DFT results

## MgNi$_4$Si$_2$ [#140]
r²SCAN results
formation energy per atom: -0.44 eV per atom

## AlVTe$_2$O$_8$ [#14]
PBE results
formation energy per atom: -1.81 eV per atom

## SrLa$_2$Y [#160]
r²SCAN results
formation energy per atom: 0.08 eV per atom

## Y2Rh9B6 [P6/mmm]
r²SCAN results
formation energy per atom: -0.70 eV per atom

## α2-trititanium aluminide
MS2 results
remark: doubtful: it includes the strain energy of another functional's geometry
formation energy per atom: -0.28 eV per atom
expt.: formation enthalpy = -100 kJ/mol, or -0.26 eV/atom

## ordered Sn$_{0.5}$Ge$_{0.5}$Te [#160]
r2SCAN+rVV10 results
formation energy per atom: -0.11 eV per atom

## Ag$_3$Sn$_2$Ge$_3$P$_6$ [#217]
r²SCAN results
formation energy per atom: -0.07 eV per atom

## AgBiVO$_5$ [#15]
r²SCAN results
formation energy per atom: -1.54 eV per atom

## C6H4ClIO [P21/c]
r2SCAN+rVV10 results
formation energy per atom: -0.13 eV per atom

## Sr$_2$SnSe$_5$ [#18]
r2SCAN+rVV10 results
formation energy per atom: -1.39 eV per atom

## In$_2$Ga$_3$As$_3$S$_3$ [#25]
r2SCAN+rVV10 results
formation energy per atom: -0.56 eV per atom

## antimony(V) oxide [#15]
r²SCAN results
formation energy per atom: -1.42 eV per atom
expt.: formation enthalpy = -230 kcal/mol, or -1.42 eV/atom (298 K)